Calculated properties

## zinc-blende BP (space group F-43m, no. 216)
PBEsol results
atomic volume: 11.6 Å³/atom
measured: volume 11.68 Å³/atom (diffraction)

## Tb2W2C3(10-1) surface (space group C2/m, no. 12)
r2SCAN results
surface energy σ: 2.27 J m-2

## LaRhPtSn2 (space group P4/nmm, no. 129)
r2SCAN results
nearest-neighbour bond length d(Rh–Sn): 2.63 Å
nearest-neighbour bond length d(Pt–Sn): 2.64 Å
nearest-neighbour bond length d(La–Pt): 3.45 Å

## Tl2PbO2 (space group Cm)
rev-vdW-DF2 results
atomic volume: 21.5 Å³/atom

## ordered In0.25Al0.25Ga0.5Sb0.75As0.25 (space group Pm, no. 6)
PET-OMat-S (machine-learned potential) results
E_f: -0.13 eV per atom

## Ba7SbSe5 (space group Cmcm, no. 63)
r2SCAN+rVV10 results
spin contribution to the total magnetic moment with SOC: 0.95 μB per formula unit

## 3R-CaGe2(0001) surface (space group R-3m, no. 166), terminated by Ca over Ge
r2SCAN results
E_vac − E_F: 3.58 eV

## Pd3NiSe6 (space group R3), neutral Pd vacancy (site 3 of 3), 30-atom cell
TM results
DOS within ~0.4 eV of E_F: 0.555 states/eV per atom

## Pd6Au3Ga (space group P21/m, no. 11)
r2SCAN results
Fermi-level density of states: 0.52 per eV per atom

## huanzalaite (MgWO4), (001) biaxial strain, ε = +1%
r2SCAN results
lowest Γ-point phonon frequency excluding acoustic modes (imaginary reported as negative): 94.72 cm⁻¹

## orthorhombic CuTa2O6
r2SCAN results
maximum phonon frequency: 937 cm⁻¹
mean vibrational frequency: 361 cm⁻¹
equivalent Debye temperature for the first phonon frequency moment: 692 K
largest gap in the vibrational density of states (VDOS): 78 cm⁻¹
zero-point energy correction: 67.1 meV/atom
heat capacity per unit mass at constant volume and 298 K: 0.328 J g⁻¹ K⁻¹

## Sr2Bi2O2Te3 (space group C2/m, no. 12)
r2SCAN+rVV10 results
slope of E_g versus pressure: -86.1 meV/GPa
theoretical hydrostatic deformation potential of the gap (dE_g/dlnV): 3.14 eV
theoretical derivative of the smallest direct gap with respect to ln V: 0.71 eV
incompressibility K: 36.5 GPa